Computed values

crystal & symmetry & case & theory & remark & result & experimental value \\
\hline
ThGa2 & P6/mmm & - & r²SCAN + spin-orbit coupling & The undoped crystal's own electrons and holes change the coefficient by 10 μV/K or more up to 10²¹ per cm³ at 300 K, up to 10²¹ at 600 K and up to 10²¹ at 900 K, and the second set's often at heavier doping and lower temperature too. Those values, of which some even have their sign reversed, hang on the overlap, and on giving electrons and holes the same relaxation time. r2SCAN can close a real gap & undoped Seebeck coefficient (300 K) -37 μV/K; undoped Seebeck coefficient (600 K) -55 μV/K; undoped Seebeck coefficient (900 K) -57 μV/K & - \\
tetragonal Ca₃ScMg₄ & P4/mmm & - & DFT (r2SCAN) & - & wavelength (dip in reflectance) 430 nm; reflectance (dip in reflectance) 52 % & - \\
non-crystalline O₀.₆₆₆₇Hf₀.₃₃₃₃ & - & vanadium incorporated on the Hf site, mean over sites & hybrid DFT (HSE06) & this method missed its lab check; a learned potential made the glass & vertical level above valence band (charge +1 to 0) 2.94 eV; vertical level below conduction band (charge +1 to 0) 2.67 eV; vertical level above valence band (charge 0 to +1) 0.68 eV; vertical level below conduction band (charge 0 to +1) 4.93 eV; vertical level above valence band (charge 0 to -1) 4.16 eV; vertical level below conduction band (charge 0 to -1) 1.46 eV & - \\
tetragonal KRhP & P4/nmm & - & r²SCAN+rVV10 & - & field gradient Vzz (P) -3.13 ×10²¹ V/m²; field gradient's asymmetry (P) 0.00 & - \\
strontium germanate (10-1) [C2/c]/cadmium selenide (11-20) [P6₃mc] interface, lattice match 2 & - & - & r²SCAN+rVV10 & - & work of separation 0.517 J/m²; shortest distance across 2.21 Å; interface dipole -0.851 eV & - \\
rhombohedral SiSTe & R-3m & +1.5% biaxial strain in the (0001) plane & rev-vdW-DF2 & - & lowest optical phonon at the zone centre (negative if imaginary) 26.69 cm⁻¹ & - \\
rhombohedral ZnSc₂GeO₆ & R3 & at 600 K & DFT (r2SCAN) & - & median free path (heat carriers) 17 nm; median speed (heat carriers) 3.5 km/s; median lifetime (heat carriers) 4.0 ps & - \\
tetragonal Cs₄AgI₃ & P4/mmm & - & hybrid DFT (HSE06) & - & calculated band gap 1.48 eV & - \\
CoP2O7 & P-1 & - & hybrid DFT (HSE06) & - & sizes of the largest moments within atomic spheres (Co) 0.95 μB & - \\
monoclinic Y₂Ti₄O₁₁ & C2/c & p-type carriers & r²SCAN + spin-orbit coupling & The holes are so heavy that they may hop rather than move in bands, which the calculation assumes & Seebeck coefficient at 300 K (doping 1e+18 per cm³) 739 μV/K; Seebeck coefficient at 300 K (doping 1e+19 per cm³) 540 μV/K; Seebeck coefficient at 300 K (doping 1e+20 per cm³) 343 μV/K; Seebeck coefficient at 300 K (doping 1e+21 per cm³) 151 μV/K & - \\
CrTi2O5 & P-1 & - & r²SCAN+U & - & bulk modulus 204 GPa & - \\
GeO & Pmn21 & - & r²SCAN and r²SCAN+rVV10 & - & refractive indices for light polarised (along a) 2.581; refractive indices for light polarised (along b) 2.320; refractive indices for light polarised (along c) 2.560 & GeO (amorphous): refractive index = 1.78 \\
trigonal AgAsTeO₆ & P-31c & Oᵢ center, in equilibrium with the phases into which the crystal would decompose & r²SCAN with HSE06 band edges & further charges may be stable & formation energy with Fermi level at valence band top (charge 0) 2.67 eV; formation energy with Fermi level at valence band top (charge -1) 4.99 eV; formation energy with Fermi level at valence band top (charge -2) 7.12 eV & - \\
tetragonal ScHf₂Pt₂ & P4/mbm & - & DFT (r2SCAN) & - & plasma frequency 2.92 eV; rms Fermi velocity 2.84 ×10⁵ m/s; resistivity times mean free path 17.9 ×10⁻¹⁶ Ω m²; lowest plasma frequency 2.91 eV; highest plasma frequency 2.93 eV; resistivity times mean free path along best axis 17.5 ×10⁻¹⁶ Ω m² & - \\
NaFeF4 & P21/c & - & r²SCAN+U & - & volume 12.8 Å³ per atom & volume = 12.99 Å³/atom (diffraction) \\
orthorhombic Y₅Ag₂Ga₂ & Cmce & - & DFT (r2SCAN) & - & formation energy -0.46 eV per atom & - \\
cubic Cu₂NiIn & Fm-3m & - & DFT (r2SCAN) & - & density 9.34 g/cm³; energy above competing phases 142 meV/atom; cohesive energy 3.68 eV/atom; states at Fermi level 0.42 per eV per atom & - \\
trigonal KNaAg₂Se₂ & P-3m1 & - & r²SCAN+rVV10 & - & quadrupole coupling size (Na) 0.655 MHz; highest NQR line (Na) 0.327 MHz; field gradient Vzz (Ag) 14.2 ×10²¹ V/m²; field gradient's asymmetry (Ag) 0.00; field gradient Vzz (Se) -14.9 ×10²¹ V/m²; field gradient's asymmetry (Se) 0.00 & - \\
NiCoO3 & P-1 & - & hybrid DFT (HSE06) & - & calculated band gap 1.95 eV & - \\
Sr2Mg3Si4 & C2/m & - & DFT (r2SCAN) & - & plasma frequency 1.87 eV; rms Fermi velocity 3.31 ×10⁵ m/s; resistivity times mean free path 50.4 ×10⁻¹⁶ Ω m²; lowest plasma frequency 1.39 eV; highest plasma frequency 2.13 eV; resistivity times mean free path along best axis 41.3 ×10⁻¹⁶ Ω m² & - \\
Ba2Ag(BO3)2 & C2/m & - & hybrid DFT (HSE06) & - & calculated band gap 2.04 eV & - \\
KBaAs & P63/mmc & - & PET-OMat-S (machine-learned potential) & - & volume 34.4 Å³ per atom & - \\
rhombohedral Mn₃GeCl₈ & R-3m & - & r²SCAN+U+rVV10 & - & electron mass (in the ab plane) 1.7 m_e & - \\
NbTa2W3 & Cmm2 & - & DFT-PBEsol & - & longitudinal speed of sound in a polycrystal 4.733 km/s; transverse speed of sound in a polycrystal 2.362 km/s; elastic Debye temperature 309.7 K & - \\
C13H17I2N5O2Pt & P-1 & - & BEEF-vdW & - & calculated band gap 1.83 eV & - \\
orthorhombic In₂O₃ & Pnma & - & DFT (r2SCAN) & has imaginary modes & electronic permittivity 5.47; refractive index 2.34; birefringence 0.043; reflectance below the gap 0.161; electronic polarisability 8.47 Å³ per formula unit; highest polar longitudinal frequency 649 cm-1 & In2O3 (Ia-3): electronic permittivity = 4.08 (single crystal); In2O3 (cubic, Ia-3): refractive index = 2.093 (at 589 nm) \\
monoclinic MgCrSiO₅ & C2/c & - & r²SCAN+U & - & magnetic moment 0.00 μB per atom & - \\
Li8Mn2Fe2O11 & P1 & - & r²SCAN+U shifted to the HSE06 gap & - & calculated onset above band gap 0.12 eV; onset of direct absorption at 10 per μm 2.60 eV; direct absorption at 589 nm 0.00 per μm; efficiency of an ideal solar cell 0.5 μm thick by direct absorption 7.0 % & - \\
tetragonal MnGa₂Se₄ & I-42m & - & DFT (r2SCAN) & - & electron density of states mass 0.21 m_e; effective density of conduction states at 300 K 2.4e+18 per cm³; distance to the next conduction band of its spin 0.28 eV; hole mass 1.1 m_e; hole density of states mass 4.4 m_e; effective density of valence states at 300 K 2.3e+20 per cm³ & - \\
monoclinic Ta₄BS₅ & C2/m & - & DFT (r2SCAN) & - & mean Bader basin volume (Ta) 12.5 Å³; mean Bader basin volume (B) 12.0 Å³; mean Bader basin volume (S) 22.7 Å³ & - \\
triclinic C₁₅H₁₅F₂N₃O₄S & P-1 & - & r²SCAN+rVV10 & - & electrons per atom (filled shells, N 2p) 3.1; band centre from the valence band top (filled shells, N 2p) -6.47 eV; electrons per atom (filled shells, S 3p) 2.7; band centre from the valence band top (filled shells, S 3p) -4.66 eV; electrons per atom (filled shells, F 2p) 5.3; band centre from the valence band top (filled shells, F 2p) -6.09 eV & - \\
Ga2Al4P3Sb3 & P-4m2 & P-4m2 order with 44% unlike pairs & PET-MAD-S 1.6 (machine-learned potential) & - & energy relative to the P-4m2 order with 22% unlike pairs 0.047 meV/atom & - \\